Calculated properties

BiNbO4 (bismuth niobate) (space group C2/c, No. 15) by r2SCAN -> ρ_calc 6.53 g cm⁻³; vs observed: BiNbO4 (phase not stated): density 7.297 g/cm³ (from XRD lattice parameters)
PdAuSn intermetallic (space group F-43m, No. 216) by SCAN -> formation energy -0.2 eV per atom
Nb2WCo9 intermetallic (space group P4/mmm, No. 123) by r2SCAN -> small-sphere absorption in water over the 400–700 nm range 6.3 μm²/μm³, small-sphere absorption in water over the 700–1350 nm range 1.9 μm²/μm³
barium bismuth oxide (BaBi2O4) (space group C2/m, No. 12) by r2SCAN+rVV10 -> √⟨u²⟩ per Cartesian component for Ba at 0 K 0.039 Å, √⟨u²⟩ per Cartesian component for Bi at 0 K 0.033 Å, √⟨u²⟩ per Cartesian component for O at 0 K 0.065 Å
InZnCdOF5 (space group P2_1/c, No. 14) by r2SCAN+rVV10, without spin-orbit coupling, over all directions -> me* 0.38 m0
calcium zinc germanide (CaZnGe) (space group P6_3/mmc, No. 194), copper substituting for zinc, 1 in 8 by PET-OMat-S (machine-learned potential) -> energy of substitution 0.1 eV
Rb3U2TiSe6 (space group C2/m) by HSE06 -> calculated minimum direct energy gap 0.52 eV
YIr3Zn2 (space group P6/mmm) by r2SCAN -> plasma energy 4.47 eV, root mean square (RMS) electron velocity on the Fermi surface 4.03 ×10⁵ m/s, ρ·λ 11.2 ×10⁻¹⁶ Ω m², ħω_p,min 3.63 eV, maximum Drude plasma frequency 5.80 eV, ρ × λ (best axis) 7.57 ×10⁻¹⁶ Ω m²
RhKH2Cl8 (space group P-1, No. 2) by r2SCAN+rVV10 -> energy above hull (E_hull) 75 meV atom⁻¹, E_coh 2.71 eV per atom, ρ_calc 2.73 g cm⁻³
barium strontium lead sulfide (Ba2SrPbS4) (space group P2/m, No. 10) by r2SCAN -> formation energy -2.0 eV per atom
ScCdAsS (space group R3m, No. 160) by SevenNet-l3i5 (machine-learned potential) -> average volume per atom 28 Å³ per atom
LiRhSn4 intermetallic (space group I4/mcm, No. 140) by r2SCAN -> Rh 4d projected DOS at the Fermi level (states/eV per Rh atom) 0.32, Sn 5s projected DOS at the Fermi level (states/eV per Sn atom) 0.065, Sn 5p projected DOS at the Fermi level (states/eV per Sn atom) 0.15
yttrium scandium gold antimonide (YSc2Au3Sb4) (space group I-42d, No. 122), temperature: 600, bands: hse06, carriers: holes, doping: 19 by AMSET without the carriers' screening of phonons (r2SCAN's bands fitted to HSE06's, with spin-orbit coupling) -> S (AMSET, p = 10¹⁹ cm⁻³, T = 600 K) 545 μV/K, peak thermoelectric power factor (PF) for holes calculated with AMSET at 600 K 53.5 μW/(cm K²), maximum p-type power factor along the best axis at 600 K from AMSET 55.1 μW/(cm K²), thermoelectric power factor (PF) anisotropy ratio, best/worst axis, with hole doping optimized for the best axis (AMSET, T = 600 K) 1.1, figure of merit zT at 600 K and optimal hole doping, using an assumed value of κl 1.81
monoclinic indium vanadate (space group C2/m, No. 12), (001) surface, terminated by 2 O over In, from the bulk band edges by r2SCAN -> surface electron affinity χ 4.3 eV
lanthanum tin sulfide (La3SnS2) (space group Immm, No. 71) by r2SCAN+rVV10 -> La 5d projected DOS at the Fermi level (states/eV per La atom) 0.50, La 4f projected DOS at the Fermi level (states/eV per La atom) 0.097, Sn 5s projected DOS at the Fermi level (states/eV per Sn atom) 0.004, Sn 5p projected DOS at the Fermi level (states/eV per Sn atom) 0.25, S 3p projected DOS at the Fermi level (states/eV per S atom) 0.044
CsC2AsH6Se2 (space group C2/c, No. 15) by r2SCAN -> average atomic basin volume of cesium from Bader analysis 42.4 Å^3, average atomic basin volume of carbon from Bader analysis 13.1 Å^3, average atomic basin volume of arsenic from Bader analysis 15.6 Å^3, average atomic basin volume of hydrogen from Bader analysis 7.3 Å^3, average atomic basin volume of selenium from Bader analysis 45.4 Å^3
C14H11O4Rb (space group C2/c, No. 15) by HSE06 -> calculated minimum direct energy gap 4.61 eV, calculated energy gap including spin-orbit interaction 4.61 eV
Al2Rb2P2S9 (space group Pmn2_1, No. 31) by r2SCAN+rVV10 -> energy above hull (E_hull) 0.0 meV atom⁻¹, E_coh 3.91 eV per atom, ρ_calc 2.37 g cm⁻³
BaVO6As (space group P2_1/c, No. 14), at 600 K by r2SCAN -> heat-carrier mean free path (median) 6.9 nm, median group speed of heat-conducting phonon modes 2.3 km s⁻¹, median τph (heat carriers) 3.1 ps
B2 NiMn by r2SCAN -> ZPE-induced relative change in equilibrium volume 0.48 % of volume, volume V at T = 300 K 12.59 Å³ per atom, density at 300 K 7.49 g cm⁻³, B_static 152 GPa, 0 K bulk modulus 150 GPa, 300 K bulk modulus 147 GPa; vs observed: volume 13.23 Å³/atom (diffraction)
nickel gallium boride (Ni10GaB3) (space group Fm-3m, No. 225) by r2SCAN -> dip position in the reflection spectrum 430 nm, reflectance at the dip 45 %
SnTi4N2O (space group P-6m2, No. 187) by LDA (remark: doubtful: it includes the strain energy of another functional's geometry) -> formation energy -2.0 eV per atom
saltonseaite (MnNaK3Cl6) (space group R-3c, No. 167) by r2SCAN+U+rVV10 -> average spin moment per Mn atom including induced moments 5 μ_B
2H-MoTe2 (space group P63/mmc), +4.5% shear strain between [1-100] and [0001] by r2SCAN+rVV10 -> calculated minimum vertical band gap 1.082 eV; vs observed: unstrained MoTe2 (P63/mmc): smallest direct gap 1.03 eV (room-temperature photoluminescence)
titanium vanadium carbide (TiV2C2) (space group Immm, No. 71) by r2SCAN -> ρ_calc 5.22 g cm⁻³, energy above the lowest-energy combination of other phases 10 meV atom⁻¹, E_coh 6.57 eV per atom, DOS(EF) 0.36 per eV per atom
lanthanum silver silicide (LaAgSi) (space group I4_1md, No. 109), -2.4% biaxial strain in the (001) plane by r2SCAN -> average DOS within approximately ±0.2 eV of the Fermi level 0.640 states/eV per atom, strain energy 13.03 meV atom⁻¹, mean in-plane normal stress in the tension-positive convention -3.857 GPa
lanthanum rhodium bismuth antimonide (La2Rh4BiSb3) (space group P-4m2, No. 115) by r2SCAN -> DOS at EF 0.55 per eV per atom
rubidium neptunium plutonium selenide (Rb3Np2PuSe6) (space group C2/m, No. 12) by r2SCAN+rVV10 -> energy above hull (E_hull) 0.0 meV atom⁻¹, E_coh 4.49 eV per atom, ρ_calc 6.27 g cm⁻³
Sr2CN2F2 (space group P-3m1, No. 164) by PBEsol (remark: without LO-TO splitting) -> maximum zone-center phonon frequency (no LO-TO splitting) 2120 cm⁻¹
FePtCu2 intermetallic (space group P4mm, No. 99), (110) surface, 5.7 Å film by PBEsol+DMFT -> largest paramagnetic-state d-shell local moment at long times 2.805 μ_B, highest instantaneous on-site magnetic moment of the d electrons 2.930 μ_B
Sc3SbTe2 (space group Immm, No. 71) by Eliashberg theory (on r2SCAN's linear response, with PBEsol's spin-orbit correction) -> linear specific heat coefficient γel (r2SCAN, incl. any SOC correction) 12.36 mJ/(mol K²), superconducting transition temperature from anisotropic Eliashberg theory in r2SCAN, including any correction for spin-orbit coupling 0.2 K, EPC constant λ 0.38, superconducting transition temperature from isotropic Eliashberg theory 0.2 K, London magnetic penetration depth of the defect-free crystal (r2SCAN plus any SOC correction) 56 nm, ξ0 (clean limit, r2SCAN + any SOC correction) 2859 nm
CaO2 (calcium peroxide) (space group Pna2_1, No. 33) by r2SCAN -> high-frequency dielectric constant 3.21, lattice contribution to the permittivity ε_latt 5.55, index of refraction (n) 1.79, optical birefringence 0.075, reflectance R (hν < Eg) 0.080, electronic polarizability volume 3.77 Å³ per formula unit; vs observed: CaO2 (tetragonal, I4/mmm): refractive index 1.895 (at 589 nm)